Calculated properties

LuCo2Si2 (space group I4/mmm) by DFT-r2SCAN => K0 167 GPa
Mn2Co4GaP (space group I4_1/amd) by DFT-r2SCAN => ΔHf -0.34 eV atom⁻¹
CoMnTe2 (space group Pccm) by r2SCAN+rVV10 => ΔHf -0.24 eV atom⁻¹
NaCl-type HfC, at 8 GPa by DFT-PBE => V/N 12.2 A^3/atom
Cd incorporated in a 30-nanometer Ga17In19N36 film by HSE06 multiphonon and radiative capture coefficients in Shockley-Read-Hall statistics => log10 of the SRH recombination lifetime -4.58 s
Ni5V2O8F4 (space group P-1) by DFT-r2SCAN => net magnetization 0.00 μB per atom
PtCrO4 (space group I4_1md) by DFT-r2SCAN => density 8.46 g/cm^3, decomposition energy (negative if stable) -4 meV/atom, cohesive energy (E_coh) 4.83 eV atom⁻¹, DOS at EF 0.31 per eV per atom
Zr2Os (space group I4/mcm) by PBEsol with the coupling to phonons => Sommerfeld constant γ 8.75 mJ/(mol K²)
Cs4Pb4Sn5 (space group I4mm) by DFT-PBE => theoretical Eg^dir 1.37 eV
Na2LiPO4 (space group Pc) by r2SCAN's bands and phonons, by Fröhlich's formula => Fröhlich coupling constant α of the more strongly coupled carrier (r2SCAN phonons) 11.2
Sc2GaN3 (space group I4/mmm) by DFT-PBEsol => electron effective mass m* 0.23 m0
rock-salt RbI by DFT-PBEsol => K0 11 GPa; vs expt.: bulk modulus = 10.6 GPa (rocksalt, 293 K)
Na-ordered P2-NaCo2O4 (space group Pmmn) by r2SCAN+rVV10 => K0 108 GPa
hexagonal Na3Sb by DFT-PBEsol => c13 4.69 GPa, c33 48.10 GPa, c44 8.63 GPa, Hill-averaged Poisson ratio 0.243, polycrystalline P-wave velocity 3.701 km s⁻¹, transverse sound velocity vt of the polycrystalline aggregate 2.157 km s⁻¹
ordered AlSb0.5P0.5 (space group R-3m) by DFT-PBEsol => density 4.449 g/cm^3, ⟨dNN⟩ 2.611 angstrom, cell length a 3.668 angstrom, lattice parameter c 19.87 angstrom, mean distance between the antimony site and the 6 closest atoms 2.868 angstrom
AlAsO3 (space group Pnma) by r2SCAN+rVV10 => density 5.09 g/cm^3, decomposition energy (negative if stable) 220 meV/atom, cohesive energy (E_coh) 5.19 eV atom⁻¹
PuRuB2 (space group Pnma) by DFT-PBE => theoretical band-gap energy 0.00 eV
BeS (space group F-43m), on the lattice of BeSe by GW (G0W0 from PBEsol) => theoretical band-gap energy 4.70 eV; vs expt.: unstrained BeS (F-43m): band gap = 5.5 eV
LiBaGdTe3 (space group Cmcm) by DFT-PBE => ΔHf -1.50 eV atom⁻¹
CoTi2 (space group Fm-3m) by DFT-PBEsol => lowest zone-center optical phonon frequency (negative if imaginary) 243.8 1/cm
GaBAs2 (space group P-4m2), +1% biaxial strain in the (001) plane by MS2 => theoretical band-gap energy 0.84 eV
ZrTa2 (space group I4/mmm) by r2SCAN+rVV10 => ΔHf 0.12 eV atom⁻¹
half-Heusler MgNiSb by DFT-PBEsol (remark: without LO-TO splitting) => highest-frequency Γ mode without LO–TO splitting 258 1/cm
Li3BiZn2O6 (space group C2/m) by DFT-HSE06 => net magnetization 0.00 μB per atom
LuAg2 (space group I4/mmm) by DFT-PBE => lowest zone-center optical phonon frequency (negative if imaginary) 108.4 1/cm
EuRhO3 (space group Pnma) by DFT-r2SCAN => density 8.48 g/cm^3, decomposition energy (negative if stable) -55 meV/atom, cohesive energy (E_coh) 5.33 eV atom⁻¹
SrRhH3 (space group Pm-3m) by linear response in PBEsol => electron-phonon mass enhancement parameter λ 0.18
Si(NH3)H2I2 (space group Pmn2_1) by PBE+D3 => density 2.86 g/cm^3
MnBr2 (space group Pn-3m) by r2SCAN+U+rVV10 fit to orders => magnon band width W_mag (fit to spin configurations) 14 meV, paramagnetic Curie temperature θp by total-energy mapping of magnetic orders -148 K, spin-wave speed c from a spin model fitted to the energies of magnetic orderings 6.0 km s⁻¹; vs expt.: MnBr2 (P-3m1): Curie-Weiss temperature = -2 K
Al4PN3 (space group R3m) by DFT-PBEsol => lowest zone-center optical phonon frequency (negative if imaginary) 95.32 1/cm
IrCu (space group P-6m2) by PET-OMat-S (machine-learned potential) => lowest zone-center optical phonon frequency (negative if imaginary) 95.05 1/cm
galena (PbS) (space group Fm-3m), at 1.5 GPa by DFT-r2SCAN => cell length a 5.926 angstrom, density 7.635 g/cm^3, ⟨dNN⟩ 2.963 angstrom, minimum first-shell distance around Pb 2.963 angstrom, distance from lead to the furthest atom in its first coordination sphere 2.963 angstrom, relative volume change -2.413 %; vs expt.: PbS (Fm-3m) at ambient pressure: a = 5.93 Å (powder X-ray diffraction), density = 7.5 g/cm³ (300 K)